Computed values

tetragonal La2AuSn8 (No. 123) was studied in r2SCAN meta-GGA, where its energy above hull (E_hull) equals 122 meV/atom, its cohesive energy equals 3.74 eV atom⁻¹, its electronic density of states at the Fermi level N(EF) equals 0.50 per eV per atom, its unrenormalised electronic heat capacity coefficient equals 13.0 mJ/(mol K²), its density ρ equals 7.85 g/cm^3 and its formation energy E_f calculated with spin–orbit coupling (SOC) equals -0.343 eV atom⁻¹.
Sr3Au4In2Ga2 (P-3m1) was studied in r2SCAN meta-GGA, where its energy above hull (E_hull) equals 67 meV/atom, its cohesive energy equals 3.32 eV atom⁻¹, its electronic density of states at the Fermi level N(EF) equals 0.53 per eV per atom, its unrenormalised electronic heat capacity coefficient equals 13.8 mJ/(mol K²), its density ρ equals 8.31 g/cm^3 and its formation energy E_f calculated with spin–orbit coupling (SOC) equals -0.641 eV atom⁻¹.
Within r2SCAN meta-GGA, wadsleyite-type Zn2SiO4 is found to have a heat capacity at constant volume (50 K) of 15.4 J/(mol K), a heat capacity at constant volume (100 K) of 49.0 J/(mol K), a heat capacity at constant volume (200 K) of 98.0 J/(mol K), a heat capacity at constant volume (298 K) of 126.0 J/(mol K), a heat capacity at constant volume (600 K) of 158.2 J/(mol K) and a heat capacity at constant volume (1000 K) of 168.0 J/(mol K). In experiments on Zn2SiO4 (willemite, R-3), the heat capacity is 123.34 J/(mol K) (298 K).
cubic Ag2Cu2F7 (No. 227) was studied in r2SCAN meta-GGA, where its energy above hull (E_hull) equals 0.0 meV/atom, its cohesive energy equals 3.38 eV atom⁻¹, its electronic density of states at the Fermi level N(EF) equals 0.63 per eV per atom, its unrenormalised electronic heat capacity coefficient equals 16.3 mJ/(mol K²) and its density ρ equals 5.69 g/cm^3.
A film with its surfaces parallel to the (001) planes of RuFeIr3 (around 10 Å in thickness, indices relative to the ordered structure's axes, outermost Ir exchanged for Co) was studied in PBEsol+DMFT, where its Sommerfeld coefficient γ equals 32.430 mJ/(mol K²).
Within r2SCAN meta-GGA, monoclinic Ca2Si5N8 (No. 9) is found to have a heat capacity at constant volume (50 K) of 18 J/(mol K), a heat capacity at constant volume (100 K) of 68 J/(mol K), a heat capacity at constant volume (200 K) of 158 J/(mol K), a heat capacity at constant volume (298 K) of 224 J/(mol K), a heat capacity at constant volume (600 K) of 318 J/(mol K) and a heat capacity at constant volume (1000 K) of 351 J/(mol K).
Within r2SCAN meta-GGA, Ag3AuZn6 (P21/m) is found to have an energy above hull (E_hull) of 34 meV/atom, a cohesive energy of 2.15 eV atom⁻¹, an electronic density of states at the Fermi level N(EF) of 0.24 per eV per atom, an unrenormalised electronic heat capacity coefficient of 5.7 mJ/(mol K²), a density ρ of 9.89 g/cm^3 and a formation energy E_f calculated with spin–orbit coupling (SOC) of -0.071 eV atom⁻¹.
trigonal BaAl2O4 (No. 162) was studied in r2SCAN, harmonic, at constant volume, where its harmonic vibrational heat capacity at 298 K calculated with r2SCAN equals 123.2 J/(mol K).
Within DFT (PBEsol), MgO (Pm-3n) is found to have a min. optical phonon freq. at Γ (imag. as negative) of 186.9 cm⁻¹, a mean coefficient of linear thermal expansion at T = 300 K of 4.666 10⁻⁶/K, a Grüneisen parameter at 300 K of 0.666, an isobaric heat capacity at 300 K of 36.54 J/(mol K) and an entropy at 298.15 K of 30.60 J/(mol K). When MgO (Fm-3m) is measured, the Grüneisen parameter is 1.52 (thermodynamic properties analysis) and the heat capacity is 37.4 J/(mol K) (300 K, handbook value). When MgO (cubic, Fm-3m) is measured, the linear thermal expansion coefficient is 13.8 10⁻⁶/K (single crystal, 298 to 573 K) and the standard entropy is 27 J/(mol K).
Within r2SCAN meta-GGA, cubic ScTiPdPt (No. 216) is found to have an energy above hull (E_hull) of 106 meV/atom, a cohesive energy of 5.50 eV atom⁻¹, an electronic density of states at the Fermi level N(EF) of 1.00 per eV per atom, an unrenormalised electronic heat capacity coefficient of 9.44 mJ/(mol K²), a density ρ of 9.80 g/cm^3 and a formation energy E_f calculated with spin–orbit coupling (SOC) of -0.868 eV atom⁻¹.
orthorhombic Fe2PdAl2B2 (No. 65) ((001) plane strained biaxially by -2.4%) was studied in PBEsol+DMFT, where its Sommerfeld coefficient γ equals 28.609 mJ/(mol K²).
TiCoRuSi (F-43m) was studied in r2SCAN meta-GGA, where its energy above hull (E_hull) equals 90 meV/atom, its cohesive energy equals 5.83 eV atom⁻¹, its electronic density of states at the Fermi level N(EF) equals 0.32 per eV per atom, its unrenormalised electronic heat capacity coefficient equals 3.04 mJ/(mol K²) and its density ρ equals 7.78 g/cm^3.